Calculated properties

Formula  Symmetry  Case  Theory  Magnetization M [μ_B/atom]  lab value
ScAl<sub>3</sub>C<sub>3</sub>  P6<sub>3</sub>/mmc, #194  -  r²SCAN  0.00  -
La<sub>2</sub>B<sub>8</sub>O<sub>15</sub>  P2/c, #13  -  r²SCAN  0.00  -
Y<sub>6</sub>MnGe<sub>2</sub>S<sub>14</sub>  P3, #143  -  r²SCAN  0.00  -
AgCuAsO<sub>4</sub>  I-4, #82  +3% shear strain between [100] and [001]  r2SCAN-L  0.14  -
Mn<sub>3</sub>Au<sub>7</sub>  C2/m, #12  -  r²SCAN  0.00  -
RbMgMnCl<sub>6</sub>  C2, #5  -  r2SCAN+U+rVV10  0.44  -
chromium silicon telluride (CrSiTe<sub>3</sub>)  R-3, #148  -  r2SCAN+D3(BJ)  0.60  saturation moment per atom = 0.56 μB (single crystal, 2 K, vibrating sample magnetometry)
MoMnAl  I4mm, #107  -  r²SCAN  0.00  -